[measured] K3Na2LiTeO6 (Cc, Z = 4, diffraction): unit-cell volume = 746.5 Å³
[measured] AuZn (B2, Pm-3m, Z = 1): unit-cell volume = 30.37 Å³
[measured] BaRuO3 (Pm-3m, 5 atoms per cell, powder X-ray diffraction): unit-cell volume = 64.28 Å³
[measured] NbSeI (F-43m, Z = 16, single crystal, 300 K, synchrotron single-crystal XRD): unit-cell volume = 1252 Å³
[measured] FeN (NiAs type, P63/mmc, 4 atoms per cell, idealized composition, at 0.1 MPa after high-pressure synthesis, synchrotron X-ray diffraction): unit-cell volume = 34.05 Å³
[measured] NdCo4B4 (P42/n, 18 atoms per cell, diffraction): unit-cell volume = 191 Å³
[measured] LiCd2HSe2O7 (P21/c, 52 atoms per cell, diffraction): unit-cell volume = 687.9 Å³
[measured] Sr2CuO3 (orthorhombic, linear Cu-O chains, Immm, 12 atoms per cell, powder X-ray diffraction): unit-cell volume = 174.1 Å³
[measured] CdH5C3NO4 (R-3, hexagonal axes, Z = 18, 298 K, diffraction): unit-cell volume = 2989 Å³
[measured] C6H5CdN8 (P-1, 40 atoms per cell, 293 K, diffraction): unit-cell volume = 470.8 Å³
[measured] HfO2 (fluorite, Fm-3m, 12 atoms per cell): unit-cell volume = 134.2 Å³
[measured] ZrHg (tetragonal, AuCu type, P4/mmm, Z = 1): unit-cell volume = 41.38 Å³
[measured] HfGa (Pbcm, 24 atoms per cell, polycrystal, powder X-ray diffraction): unit-cell volume = 439.5 Å³
[measured] LuGa3 (cubic AuCu3-type, Pm-3m, Z = 1, powder X-ray diffraction): unit-cell volume = 73.56 Å³
[measured] MnSe (NaCl type, Fm-3m, Z = 4): unit-cell volume = 161.7 Å³
[measured] ZnO (wurtzite, P63mc, Z = 2, ceramic, XRD Rietveld refinement): unit-cell volume = 47.39 Å³
[measured] CoV2O4 (spinel, Fd-3m, 56 atoms per cell): unit-cell volume = 591.2 Å³
[measured] BaMgC2O6 (R32, hexagonal axes, Z = 3, diffraction): unit-cell volume = 366.3 Å³
[measured] Rb2PtBr6 (K2PtCl6 type, cubic, Fm-3m, 36 atoms per cell, X-ray powder diffraction): unit-cell volume = 1128 Å³
[measured] AgCN (trigonal, R3m, hexagonal axes, 9 atoms per cell): unit-cell volume = 164.2 Å³
[measured] Nd6Mg23C (Fm-3m, 120 atoms per cell, 298 K, diffraction): unit-cell volume = 3019 Å³
[measured] Ce2(Zn2Ge)3 (P-62m, Z = 1, single crystal, single-crystal X-ray diffraction): unit-cell volume = 210.1 Å³
[measured] Mn2AsHO5 (Pnnm, Z = 4, 293 K, diffraction): unit-cell volume = 469.3 Å³
[measured] GaFe2Ni (Fm-3m, Z = 4, diffraction): unit-cell volume = 193.1 Å³
[measured] CsCl (CsCl structure, Pm-3m, 2 atoms per cell, 293 K): unit-cell volume = 69.93 Å³
[measured] C4H4NO (P-1, Z = 4, 90 K, diffraction): unit-cell volume = 363 Å³
[measured] PrSi2Ru (P21/m, Z = 2, diffraction): unit-cell volume = 146.6 Å³
[measured] Fe2P4PbO14 (P-1, 21 atoms per cell, 298 K, diffraction): unit-cell volume = 255.4 Å³
[measured] Ta4Fe2N (eta (filled Ti2Ni type), Fd-3m, Z = 16): unit-cell volume = 1443 Å³
[measured] BaZnPF (P4/nmm, Z = 2, 293 K, diffraction): unit-cell volume = 163.4 Å³
[measured] FeSi (cubic B20, P213, Z = 4, X-ray diffraction): unit-cell volume = 90.82 Å³
[measured] Ca2Hf7O16 (R-3, hexagonal axes, Z = 3, powder, X-ray diffraction): unit-cell volume = 915.7 Å³